Simulation summary

| compound | symmetry | functional | volume by the RPA [Å³ per atom] | experimental value |
|---|---|---|---|---|
| tetragonal Al$_4$C$_4$Th | I4/m | the RPA on the volume (on r²SCAN's orbitals) | 12.61 | - |
| monoclinic Bi$_2$N$_2$Th$_3$ | C2/m | the RPA on the volume (on r²SCAN's orbitals) | 25.21 | - |
| rhombohedral sodium metaborate (NaBO$_2$) | R$\bar{3}$c | the RPA on the volume (on PBEsol's orbitals) | 10.85 | volume 11.08 Å³/atom (diffraction) |